Computed values

Na2PdNiH6 [P-3m1] by PBEsol => DOS within ~0.2 eV of E_F 0.133 states/eV per atom, G_VRH 17.39 GPa, Young's modulus (Voigt–Reuss–Hill average) 45.19 GPa, elastic stiffness coefficient c11 48.19 GPa, elastic stiffness coefficient c12 19.54 GPa, elastic stiffness coefficient c13 6.08 GPa
Ti3Pt2PdGa2Al [Amm2] by PBEsol (remark: doubtful: the average over energy may be far from the value at the Fermi level itself, and can even change the other way) => DOS within ~0.2 eV of E_F 0.642 states/eV per atom
NbPt [Pmma], +1.2% shear strain between [010] and [001] by PBEsol => DOS within ~0.2 eV of E_F 0.836 states/eV per atom, mean Fermi velocity ⟨v_F⟩ 4.124 10⁵ m/s, strain energy 0.584 meV/atom, shear stress 0.970 GPa
ordered Hf0.5Ti0.5Ga [P4/mmm] by r²SCAN+rVV10 => DOS within ~0.2 eV of E_F 0.573 states/eV per atom, mean Fermi velocity ⟨v_F⟩ 5.480 10⁵ m/s
Au4Ga3Pb3 [P3m1] by AM05 => DOS within ~0.2 eV of E_F 0.337 states/eV per atom
V3PdCu [I4mm] by PBEsol => DOS within ~0.2 eV of E_F 0.885 states/eV per atom
AlRuAs [P4/nmm], on the lattice of MgRuAs by HSE06 => DOS within ~0.2 eV of E_F 0.105 states/eV per atom
AgSnF6 [P-1], biaxially strained by -1.5% in the (001) plane by OFR2 => DOS within ~0.2 eV of E_F 0.619 states/eV per atom
Hf2Ni4ZnAl [P-3m1] by LDA => DOS within ~0.2 eV of E_F 0.648 states/eV per atom
(001)-oriented Sc2N surface [I41/amd], film thickness 11.8 Å by LDA => DOS within ~0.2 eV of E_F 0.990 states/eV per atom
ScTaPt4Ga2 [P-6m2], at the lattice parameters of ScTaNi4Ga2 by HISS => DOS within ~0.2 eV of E_F 0.262 states/eV per atom
Nb5Au [C2/m] by r2SCAN => DOS within ~0.2 eV of E_F 0.897 states/eV per atom
WRhNi2 [I4/mmm] by WC => DOS within ~0.2 eV of E_F 0.718 states/eV per atom, mean Fermi velocity ⟨v_F⟩ 3.238 10⁵ m/s
FePt2Ag [P4/mmm], at the lattice parameters of FePt2Zn by N12 => DOS within ~0.2 eV of E_F 0.700 states/eV per atom, mean Fermi velocity ⟨v_F⟩ 4.636 10⁵ m/s, spin polarization near E_F -34.19 %, highest spin magnetic moment among all atomic sites 2.751 μ_B, MAE per atom (> 0 for easy axis) 0.625 meV/atom, E_MCA/V (easy axis positive) 7.274 MJ/m³
ZrAgAl, (001)-cut slab, around 11 Å in thickness, indices relative to the ordered structure's axes by HSE06 => DOS within ~0.2 eV of E_F 0.440 states/eV per atom
hexagonal close-packed Li by GW (G₀W₀@PBE) => DOS within ~0.2 eV of E_F 0.506 states/eV per atom, mean Fermi velocity ⟨v_F⟩ 7.606 10⁵ m/s
(010)-oriented Ag3GaAl2 surface [Pmmn], film thickness 8.7 Å by r2SCAN => DOS within ~0.2 eV of E_F 0.271 states/eV per atom
(11-20)-oriented CoPtCu4 surface [P-3m1], film thickness 7.8 Å by r²SCAN+rVV10 => DOS within ~0.2 eV of E_F 0.502 states/eV per atom, spin polarization near E_F -8.75 %, highest spin magnetic moment among all atomic sites 2.065 μ_B
ordered Hf0.5Zr0.5B2 [P6/mmm] by PBEsol => DOS within ~0.2 eV of E_F 0.108 states/eV per atom, G_VRH 248.5 GPa, Young's modulus (Voigt–Reuss–Hill average) 563.3 GPa, elastic stiffness coefficient c11 602.9 GPa, elastic stiffness coefficient c12 64.87 GPa, elastic stiffness coefficient c13 127.7 GPa [measured: Hf0.5Zr0.5B2 (alloy, P6/mmm): Young's modulus 528.2 GPa (98% dense, micro-indentation)]
MgZn4 [I4/m], on the lattice of MgAl4 by LDA => DOS within ~0.2 eV of E_F 0.361 states/eV per atom
TiPtPdAu [I-4m2] by LDA => DOS within ~0.2 eV of E_F 0.413 states/eV per atom, mean Fermi velocity ⟨v_F⟩ 4.602 10⁵ m/s
CuZr3N [Pmmm] by HSE06 => DOS within ~0.2 eV of E_F 0.551 states/eV per atom
PtNiAl2 [Fm-3m] by HSE03 => DOS within ~0.2 eV of E_F 0.289 states/eV per atom, mean Fermi velocity ⟨v_F⟩ 10.47 10⁵ m/s
Hf2PdCu2 [P4/mbm] by LDA => DOS within ~0.2 eV of E_F 0.775 states/eV per atom